DFT results

| compound | space group | case | method | Mn²⁺ emission energy [eV] |
|---|---|---|---|---|
| Li10Mg(PO4)4 | Pm | - | a hybrid's calculation of manganese's light (HSE06 ΔSCF on r2SCAN+U's structure, scaled to measurement) | 2.31 |
| orthorhombic CdBeS2 | Pna2_1 | - | a hybrid's calculation of manganese's light (HSE06 ΔSCF on r2SCAN+U's structure, scaled to measurement) | 2.142 |
| Ca2SnO4 | Pbam | - | a hybrid's calculation of manganese's light (HSE06 ΔSCF on r2SCAN+U's structure, scaled to measurement) | 1.765 |
| tetragonal Mg2HgCdS4 | I-42m | - | a hybrid's calculation of manganese's light (HSE06 ΔSCF on r2SCAN+U's structure, scaled to measurement) | 2.119 |
| orthorhombic LiCd2GaS4 | Pmn2_1 | - | a hybrid's calculation of manganese's light (HSE06 ΔSCF on r2SCAN+U's structure, scaled to measurement) | 2.174 |
| CaB2O4 | Pbcn | - | a hybrid's calculation of manganese's light (HSE06 ΔSCF on r2SCAN+U's structure, scaled to measurement) | 2.32 |
| orthorhombic SrZnO2 (strontium zinc oxide) | Pnma | - | a hybrid's calculation of manganese's light (HSE06 ΔSCF on r2SCAN+U's structure, scaled to measurement) | 2.157 |
| rhombohedral CaSnF6 | R-3 | - | a hybrid's calculation of manganese's light (HSE06 ΔSCF on r2SCAN+U's structure, scaled to measurement) | 2.408 |
| monoclinic LiMgZnBeScSe5 | Pm | ion: Mn2+ | a hybrid's calculation of manganese's light (HSE06 ΔSCF on r2SCAN+U's structure, scaled to measurement) | 1.74 |
| monoclinic Ca2Sn3O8 | C2/m | - | a hybrid's calculation of manganese's light (HSE06 ΔSCF on r2SCAN+U's structure, scaled to measurement) | 2.035 |